First-principles data

PET-OMAD-S (machine-learned potential) gives cubic Ba3Sr (Fm-3m, cubic) an isotropically averaged linear thermal expansion coefficient (TEC) at 300 K of 8.559 ×10⁻⁶ K⁻¹, a Grüneisen constant γ at 300 K of 0.316, an isobaric heat capacity Cp at T = 300 K of 99.40 J/(mol K) and a S(298.15 K) of 251.84 J/(mol K).
PET-OMAD-S (machine-learned potential) gives tetragonal AlInP2 (P-4m2, tetragonal) an isotropically averaged linear thermal expansion coefficient (TEC) at 300 K of 3.403 ×10⁻⁶ K⁻¹, a Grüneisen constant γ at 300 K of 0.473, an isobaric heat capacity Cp at T = 300 K of 87.12 J/(mol K) and a S(298.15 K) of 108.88 J/(mol K).
In experiments on Cr (Im-3m), the linear thermal expansion coefficient is 6.2 10⁻⁶/K (273 to 373 K), the Grüneisen parameter is 0.9, the heat capacity is 23.3 J/(mol K) (bcc, 293 K) and the standard entropy is 23.8 J/(mol K) (298.15 K, evaluated compilation). GGA-PBE predicts that Cr (Im-3m) has an isotropically averaged linear thermal expansion coefficient (TEC) at 300 K of 6.754 ×10⁻⁶ K⁻¹, a Grüneisen constant γ at 300 K of 1.619, an isobaric heat capacity Cp at T = 300 K of 22.76 J/(mol K) and a S(298.15 K) of 22.82 J/(mol K).
PET-OMAD-S (machine-learned potential) gives tetragonal Hf2Ge (I4/mcm, tetragonal) a S(298.15 K) of 113.28 J/(mol K).
GGA-PBEsol predicts that rhombohedral NbV2B6 (R-3m, rhombohedral) has an isotropically averaged linear thermal expansion coefficient (TEC) at 300 K of 5.663 ×10⁻⁶ K⁻¹, a Grüneisen constant γ at 300 K of 1.576, an isobaric heat capacity Cp at T = 300 K of 142.56 J/(mol K) and a S(298.15 K) of 104.22 J/(mol K).
PBEsol, quasi-harmonic to first order, at constant pressure gives HfSiO4 (I41/amd) an isobaric heat capacity Cp at 300 K (PBEsol) of 102.0 J/(mol K).
In experiments on Cu0.5Ni0.5 (alloy, Fm-3m), the heat capacity is 24 J/(mol K) (nominal 50/50 alloy). GGA-PBEsol predicts that L11 NiCu has a lowest ω_opt(Γ) (< 0 if imaginary) of 136.7 cm-1, an isotropically averaged linear thermal expansion coefficient (TEC) at 300 K of 11.74 ×10⁻⁶ K⁻¹, a linear thermal expansivity normal to the c-axis at 300 K of 10.89 ×10⁻⁶ K⁻¹, a linear thermal expansion coefficient parallel to the c axis at 300 K of 13.45 ×10⁻⁶ K⁻¹, a Grüneisen constant γ at 300 K of 1.924 and an isobaric heat capacity Cp at T = 300 K of 48.24 J/(mol K).
r2SCAN, harmonic gives CsCl-type ScPt a first phonon band gap edge ratio from r2SCAN (upper/lower, 1 when there is no gap) of 1.57, a zero-point energy (ZPE) calculated with r2SCAN of 23.9 meV/atom and a DFT (r2SCAN) vibrational entropy at T = 298 K of 88.6 J/(mol K).